First-principles data

DFT (PBEsol) predicts that Hf2NbPt [Fm-3m] has a Debye temperature derived from elastic moduli of 274.9 K.
HSE06 hybrid DFT predicts that Hg₂NiRh [P4/mmm] has a Debye temperature derived from elastic moduli of 252.5 K.
DFT (PBEsol) gives FeSbS [P21/c] a Debye temperature derived from elastic moduli of 500.5 K.
DFT (PBEsol) predicts that AlMgNi₂ [P4/mmm] has a Debye temperature derived from elastic moduli of 457.8 K.
MACE-MPA-0 (machine-learned potential) predicts that InAl6P7 [Imm2] has a Debye temperature derived from elastic moduli of 472.4 K.
r2SCAN meta-GGA predicts that Cs2Sr2AsSb [P4mm] has a Debye temperature derived from elastic moduli of 132.6 K.
r2SCAN meta-GGA predicts that MnP₂W [P6₃/mmc] (remark: doubtful) has a Debye temperature derived from elastic moduli of 497.5 K.
r2SCAN meta-GGA predicts that Ag₂LiS₃SeV [Cm] has a Debye temperature derived from elastic moduli of 167.0 K.
r2SCAN meta-GGA gives Cu₂InRh [Pmm2] a Debye temperature derived from elastic moduli of 313.9 K.
DFT (PBEsol) predicts that Cl₄K₂Te [I4/mmm] has a Debye temperature derived from elastic moduli of 163.5 K.
PET-OMAD-S (machine-learned potential) predicts that AlAs₃GaIn₂Sb [Pmm2] has a Debye temperature derived from elastic moduli of 252.2 K.
DFT (PBEsol) gives CsI₆LaLiNa [R3] a Debye temperature derived from elastic moduli of 97.25 K.
DFT (PBEsol) gives CaNiSi₂ [R3m] a Debye temperature derived from elastic moduli of 460.5 K.
DFT (PBEsol) predicts that Al₂CuZr [Cmcm] has a Debye temperature derived from elastic moduli of 424.8 K.
PET-MAD-S 1.6 (machine-learned potential) predicts that wolframite-type GaNbO₄ has a Debye temperature derived from elastic moduli of 546.0 K.
DFT (PBEsol) predicts that TiAgAl2 [P4mm] has a Debye temperature derived from elastic moduli of 331.1 K.
HSE06 hybrid DFT gives Al₂CuNi [P6̄m2] a Debye temperature derived from elastic moduli of 481.7 K.
HISS predicts that Be4ZrTi [Immm] has a Debye temperature derived from elastic moduli of 768.6 K.
MACE-MPA-0 (machine-learned potential) gives In3AlPNSb2 [Pm] a Debye temperature derived from elastic moduli of 219.8 K.
r2SCAN meta-GGA predicts that Ag₄AuIn [Cmmm] has a Debye temperature derived from elastic moduli of 197.2 K.
DFT (PBEsol) gives AgAlLaY [P4mm] a Debye temperature derived from elastic moduli of 240.3 K.
DFT (PBEsol) predicts that Ag₂BeSe₄Sn [I4̄] has a Debye temperature derived from elastic moduli of 210.1 K.
DFT (PBEsol) gives GaLa₂Si [Pmc2₁] a Debye temperature derived from elastic moduli of 257.5 K.
DFT (PBEsol) gives AlLi₂O₄Y [I4̄2m] a Debye temperature derived from elastic moduli of 548.9 K.
DFT (PBEsol) gives L11 CuPt [R3̄m] a Debye temperature derived from elastic moduli of 332.6 K. Experiment gives it a Debye temperature of 314 K (from the low-temperature heat capacity, on a sample with 50.44 at.% Pt).
CAM-B3LYP predicts that HfO₈PbSr₄ [P2/m] has a Debye temperature derived from elastic moduli of 393.3 K.
DFT (PBEsol) gives Ca₂S₄Th [Cmmm] a Debye temperature derived from elastic moduli of 284.9 K.
HSE06 hybrid DFT predicts that AlNbPt₂ [P4/mmm] has a Debye temperature derived from elastic moduli of 339.9 K.
DFT (PBEsol) gives MoPdTa₂ [P4/mmm] a Debye temperature derived from elastic moduli of 302.8 K.
HSEsol gives BCuHgS₄Zn [I4̄] a Debye temperature derived from elastic moduli of 348.7 K.
DFT (PBEsol) gives CaLaPS [R3̄m] a Debye temperature derived from elastic moduli of 241.8 K.
r2SCAN meta-GGA predicts that Zr3Pt4As4 [I-42m] has a Debye temperature derived from elastic moduli of 255.8 K.